Computed values

crystal & symmetry & case & method & remark & result & experiment \\
\hline
AgMg2InTe4 & I-42m, #121 & electrons as charge carriers & r2SCAN + spin-orbit coupling & - & (PF/τ)_max (300 K) 4.2 ×10¹⁰ W/(m K² s); (PF/τ)_max (600 K) 14 ×10¹⁰ W/(m K² s); (PF/τ)_max (900 K) 24 ×10¹⁰ W/(m K² s) & - \\
lead monoxide & Fm-3m, #225 & on the lattice of BaO & optPBE-vdW & - & bulk modulus 37 GPa & unstrained PbO (phase not stated): bulk modulus = 23.1 GPa \\
MnHfN2 & P3m1, #156 & on the lattice of ZnHfN2 & LDA+SOC & - & electronic DOS in a window of about ±0.2 eV centered on the Fermi energy 0.900 states/eV per atom; largest single-site spin moment (m_max) 3.164 μ_B; maximum magnitude of the site-projected orbital moment 0.006 μ_B & - \\
ZnIn2SnAs4 & I-42m & - & r2SCAN meta-GGA & - & bulk modulus 60 GPa & - \\
ordered Cd0.5Zn0.5Sb2 & P21/c, #14 & - & strained cells' stresses (r2SCAN+rVV10) & - & AMSET input longitudinal modulus 69 GPa & - \\
Rh(100)/ZrRh3(100), fit 2 & - & - & r2SCAN+rVV10 & - & ideal work of separation (W_sep) 6.02 J/m²; minimum interfacial distance 2.77 Å; contact potential difference (CPD) 0.653 eV & - \\
LaCo2Al2B & P4/mmm, #123 & - & r2SCAN meta-GGA & without LO-TO splitting & ω_max(Γ) 539 cm^-1 & - \\
CaMg3GeN4 & Cm & Ge vacancy & r2SCAN with HSE06 band edges & - & 0–0 transition energy for electron capture starting from charge state +2 1.34 eV; lattice relaxation energy for electron capture by the +2 charge state 0.94 eV; mean energy of the phonons coupled to electron capture by a center of charge +2 56 meV; classical NMP barrier (e⁻ capture, initial charge state +2) 0.04 eV & - \\
ordered Ba0.75Sr0.25Si2O2N2 & P1, #1 & - & r2SCAN meta-GGA & - & Fröhlich α (electrons) 4.51; polaron binding energy for electrons 247 meV; Fröhlich α (holes) 7.50; effective LO phonon energy ħω_LO 52 meV & - \\
MnCo2Ru & P4/mmm, #123 & - & r2SCAN meta-GGA & - & worst-axis resistivity scaling figure of merit ρ0 × λ 12.8 ×10⁻¹⁶ Ω m²; transport spin polarization -56 % & - \\
ZnMn3Cr8S16 & R3m, #160 & at 600 K & r2SCAN meta-GGA & - & phonon thermal conductivity along the a axis 7.0 W/mK; lattice thermal conductivity along the b axis 7.0 W/mK; κ_lat (c axis) 7.6 W/mK & - \\
B2NP & P-4m2, #115 & - & GFN1-xTB (tight binding) & - & hole eff. mass (directional harmonic avg.) 0.402 m_e; Hill shear modulus 190.8 GPa; Hill Young's modulus EH 450.6 GPa; C11 512.5 GPa; C12 48.33 GPa & - \\
P63/mmc MoSe2(0001) on F-43m BeS(110), fit 2 & - & - & r2SCAN+rVV10 & - & ideal work of separation (W_sep) 0.234 J/m²; minimum interfacial distance 3.46 Å; interface dipole 0.0431 eV & - \\
Zr3MnIr2 & P4/mmm, #123 & Ir-193 Moessbauer spectrometry & r2SCAN meta-GGA & - & chemical isomer shift of Ir relative to iridium metal 1.65 mm/s & - \\
europium(II) oxide & Fm-3m, #225 & He_i defect & r2SCAN meta-GGA & - & single-atom helium binding energy in the host -1.57 eV; ΔV_rel(He_i) 6.6 Å³; change in the cell's net magnetic moment due to a single helium interstitial 0.25 μ_B & - \\
Sr2Ca6Pd & Fm-3m & - & r2SCAN meta-GGA & - & bulk modulus 18 GPa & - \\
BaIrZn2Sn & P4/mmm, #123 & - & r2SCAN meta-GGA & - & first-neighbor distance r(Ir–Zn) 2.47 Å; first-neighbor distance r(Ir–Sn) 2.53 Å; first-neighbor distance r(Ba–Sn) 3.49 Å & - \\
Cs2AuInH6 & Cm & - & DFT (PBEsol) & - & static εr 8 & - \\
ZnGa12Al6 & R-3, #148 & - & r2SCAN meta-GGA & - & E_form 0.1 eV/atom & - \\
ordered TiTe1.5Se0.5 & Pm, #6 & - & r2SCAN+rVV10 & - & density of electronic states at εF 0.34 per eV per atom & - \\
carbon & Fd-3m, #227 & As_C-H_i associate & HSE06 hybrid DFT & - & spin magnetic moment in the +1 charge state 1 μ_B; spin magnetic moment in the 0 charge state 0 μ_B & - \\
Hf2TaInC2 & P63/mmc, #194 & - & r2SCAN meta-GGA & - & calculated bandgap 0.0 eV & - \\
Hf4Pt3Au & Pm, #6 & - & HSE06 hybrid DFT & - & electronic DOS in a window of about ±0.2 eV centered on the Fermi energy 0.302 states/eV per atom & - \\
Hf3SiO8 & I-42m & self-trapped hole & r2SCAN meta-GGA & - & trapping energy 0.67 eV; trap level above the valence band edge 1.85 eV; energy cost of the lattice distortion 1.18 eV; activation energy for hopping 0.33 eV & - \\
GdAu2Zn3 & P6/mmm, #191 & - & r2SCAN meta-GGA & - & color coordinate L* 78; a* (CIELAB colour) 5; b* value 10; chroma C* 11 & - \\
RbBa2P5O15 & Pc, #7 & - & r2SCAN meta-GGA & - & E_form -2.7 eV/atom & - \\
RuAl2 & I4/mmm, #139 & at 300 K & r2SCAN meta-GGA & - & phonon frequency below which 50% of the heat is carried 132 cm^-1; phonon frequency below which 90% of the heat is carried 295 cm^-1 & - \\
Na2O & Fm-3m & (110) surface & r2SCAN meta-GGA & - & specific surface energy 0.6 J/m² & - \\
Zr3AlC2 MAX phase(0001) surface & P63/mmc, #194 & - & r2SCAN+rVV10 & - & specific surface energy 2.1 J/m² & - \\
CaAg2(CO3)2 & P-3, #147 & - & r2SCAN+rVV10 & - & V/N 13 Å^3/atom & - \\
ZrMn6Sn6 & P6/mmm, #191 & - & r2SCAN meta-GGA & - & net spin moment 0.0 μB per atom & - \\
Ca3Co2O6 & C2/c & - & r2SCAN+U & - & net spin moment 0.0 μB per atom & Ca3Co2O6 (R-3c): saturation moment per atom = 0.4182 μB (single crystal, 10 K, SQUID magnetometry) \\